Computed values

AcN (P6₃mc, #186) / HSE06 / computed band gap Eg: 0.9 eV
AgCrO3F (C2/m) / r2SCAN+rVV10 / energy above hull (E_hull): 31 meV/atom / E_coh per atom: 4.29 eV atom⁻¹ / volumetric mass density: 4.58 g cm⁻³
rock-salt PbSe / HSE06+D3 / V/N: 28 Å³ per atom [experiment: volume = 28.45 Å³/atom (120 K, diffraction)]
AsIn₆O₁₂ (R3̄, #148) / r2SCAN / V/N: 12 Å³ per atom